First-principles data

HfPd₅ [Cmmm]
functional: r²SCAN
remark: without LO-TO splitting
top zone-centre optical mode: 201 cm-1

Cs₂SrCdSb₂ [Pmc2₁], Mössbauer hyperfine parameters of 121Sb
functional: r2SCAN+rVV10
average isomer shift relative to InSb: 0.77 mm/s

ScPtSi [P-6m2]
functional: r²SCAN
intraband plasma frequency: 4.29 eV
rms band velocity at the Fermi level: 5.89 ×10⁵ m/s
product of electrical resistivity ρ and carrier mean free path λ: 17.2 ×10⁻¹⁶ Ω m²
lowest Drude plasma frequency: 3.78 eV
largest principal plasma frequency: 5.17 eV
figure of merit ρλ along the optimal transport axis: 11.9 ×10⁻¹⁶ Ω m²

TiTa₃N₄ [Pm-3m]
functional: r2SCAN, for the best-conducting or the mean polarisation
lowest plasmon energy ħω_p (highest-conductivity or averaged polarization): 4.00 eV

Ti₆GeTe₂ [P-62m]
functional: r²SCAN
ħω_p (intraband, unscreened): 1.58 eV
minimum Drude plasma frequency over polarization directions: 1.36 eV
lowest volume plasmon energy Ep: 18.42 eV
Q_LSP (−ε′/ε″) at 633 nm: 0.13
solar absorptivity of the opaque material: 43 %
visible light transmittance of a 10 nm film: 24 %

CaIn2O4 [I4/mmm]
functional: GGA-PBEsol
remark: doubtful: two programs disagree under PBEsol
theoretical energy gap: 0.53 eV
experiment: CaIn2O4 (orthorhombic, Pnma): band gap 3.88 eV (powder, diffuse reflectance)

LiBaBi [P6₃/mmc]
functional: r2SCAN+rVV10
remark: without LO-TO splitting
top zone-centre optical mode: 320 cm-1

Eu₂GaI [P2₁/m]
functional: r2SCAN+rVV10
net magnetization: 0.00 μB per atom

YRe₄B₄ [P4₂/nmc]
functional: r²SCAN
principal EFG component Vzz at the Y site: -3.70 ×10²¹ V/m²
Y quadrupolar asymmetry parameter ηQ: 0.00
principal EFG component Vzz at the Re site: -16.5 ×10²¹ V/m²
Re quadrupolar asymmetry parameter ηQ: 0.57
absolute value of eQV_zz/h at the rhenium nucleus: 775 MHz
highest zero-field quadrupole resonance frequency of the Re nuclei: 220 MHz

LaMg₁₄Al [Amm2]
functional: r²SCAN
absolute value of eQV_zz/h at the aluminum nucleus: 9.90 MHz
highest zero-field quadrupole resonance frequency of the Al nuclei: 2.97 MHz

blödite-type Na₂Mn(SO₄)₂·4H₂O
functional: r2SCAN+U and HSE06
frequency of the strongest IR mode: 3472 cm-1
IR intensity of the most intense mode: 2604 km/mol
sum of IR intensities: 19306 km/mol
ωLO,max: 3528 cm-1

AgP₁₅ [P-1]
functional: r2SCAN with spin–orbit coupling
remark: The undoped crystal's own electrons and holes change the coefficient by 10 μV/K or more up to 10¹⁸ per cm³ at 900 K, and the second set's often at heavier doping and lower temperature too. Those values hang on the gap, and on giving electrons and holes the same relaxation time. r2SCAN usually makes a gap too narrow. HSE06 gives these bands a gap of 1.64 eV
Seebeck coefficient at zero doping and T = 600 K: 87 μV K⁻¹
Seebeck coefficient at zero doping and T = 900 K: 81 μV K⁻¹

CaSn(AsO₄)₂ [C2/m], free carriers (electrons)
functional: HSE06 with spin–orbit coupling
(S²σ/τ)_max at room temperature: 2.8 ×10¹⁰ W/(m K² s)
(S²σ/τ)_max at T = 600 K: 7.8 ×10¹⁰ W/(m K² s)
(S²σ/τ)_max at T = 900 K: 14 ×10¹⁰ W/(m K² s)

Li2O2 [Immm], electrons
functional: r2SCAN with spin–orbit coupling
thermoelectric power at 600 K and a carrier density of 1e+18 cm⁻³: -704 μV K⁻¹
thermoelectric power at 600 K and a carrier density of 1e+19 cm⁻³: -506 μV K⁻¹
thermoelectric power at 600 K and a carrier density of 1e+20 cm⁻³: -311 μV K⁻¹
thermoelectric power at 600 K and a carrier density of 1e+21 cm⁻³: -134 μV K⁻¹

Ba2ZnWO6 [Fm-3m], (100) surface, ending in ZnWO4 over O, from the bulk band edges
functional: r²SCAN
conduction band minimum below the vacuum level: 3.59 eV

Ba₂RhPdIn₆ [Immm]
functional: r²SCAN
principal EFG component Vzz at the Ba site: 4.92 ×10²¹ V/m²
Ba quadrupolar asymmetry parameter ηQ: 0.20
absolute value of eQV_zz/h at the barium nucleus: 28.1 MHz
highest zero-field quadrupole resonance frequency of the Ba nuclei: 14.1 MHz
principal EFG component Vzz at the Rh site: -0.92 ×10²¹ V/m²
Rh quadrupolar asymmetry parameter ηQ: 0.86

La2Co2In [Cmmm]
functional: r²SCAN
volume per atom: 24.0 Å³ per atom

Ba₂CuF₆ [I4/mmm]
functional: r²SCAN
pressure derivative of the band gap: -11.3 meV/GPa
theoretical V(dE_g/dV): 0.76 eV
theoretical V(∂Eg^dir/∂V): 0.44 eV
log-log slope of magnetic moment versus volume: 0.02
inverse volume compressibility: 67.3 GPa

MnNi₅Zn₆ [Immm]
functional: r²SCAN
isotropic aggregate VP: 5.217 km/s
aggregate shear-wave velocity VS: 2.656 km/s
Debye temperature from elastic constants: 387.4 K

Hf₃Pd₂Si₄ [C2/m]
functional: r²SCAN
heat of formation: -0.75 eV per atom

CoAl₂ [I4/mmm], constrained to the RuAl₂ lattice
functional: r²SCAN
mean nearest-neighbor separation: 2.565 angstrom
mean distance between the cobalt site and the 14 closest atoms: 2.774 angstrom

Zr₁₅OsO₃₂ [P1]
functional: r²SCAN
remark: the magnetic order is undecided
maximum local moment m_max: 0.94 Bohr magnetons
saturation magnetization: 0.04 T
energy gain of the FM state over the most stable alternative spin configuration: 0.0 meV per magnetic atom

Ba₄Sr₂B₃₆NH [Cm], nonmagnetic calculation
functional: r²SCAN
heat of formation: -0.47 eV per atom

Li₂BaTiO₄ [I-42m], uniaxial [001] strain of -0.75%
functional: PET-OMAD-S (machine-learned potential)
volume per atom: 13.0 Å³ per atom

Rb₂NaAgF₆ [Fm-3m]
functional: r²SCAN
asymptotic Curie temperature: -36 K

Pu₂Pd₂In [P4/mbm]
functional: r²SCAN
avg. Bader vol. (Pu): 21.9 Å3
avg. Bader vol. (Pd): 22.5 Å3
avg. Bader vol. (In): 25.8 Å3

CaAu₅In [I-4m2]
functional: r²SCAN
theoretical band gap in the presence of spin-orbit coupling: 0.00 eV

Pd₈Cu [I4/mmm]
functional: r²SCAN
interband imaginary permittivity ε″ at 0.5 eV: 86
interband imaginary permittivity ε″ at 0.75 eV: 54
interband imaginary permittivity ε″ at 1 eV: 44
interband imaginary permittivity ε″ at 1.25 eV: 35
interband imaginary permittivity ε″ at 1.5 eV: 29
interband imaginary permittivity ε″ at 2 eV: 18

La2Y2O5(O2) [C2/m]
functional: r²SCAN
net magnetization: 0.00 μB per atom

CaLaAgSe₃ [Cmcm]
functional: r2SCAN+rVV10
conduction-band density-of-states effective mass: 1.5 m0
Nc at room temperature: 4.5e+19 cm⁻³
energy separation between the two lowest conduction bands: 0.03 eV
hole effective mass mh*: 1.1 m0
density-of-states mass md* for holes: 1.2 m0
Nv at room temperature: 3.2e+19 cm⁻³

TlPuCl₄ [C2/c]
functional: r2SCAN+rVV10
nearest-neighbour Pu–Cl distance: 2.65 angstrom
nearest-neighbour Tl–Cl distance: 3.08 angstrom

RbAlSe2 [Fddd]
functional: r2SCAN+rVV10
average on-site force constant of Rb: 20 N/m
average on-site force constant of Al: 186 N/m
average on-site force constant of Se: 113 N/m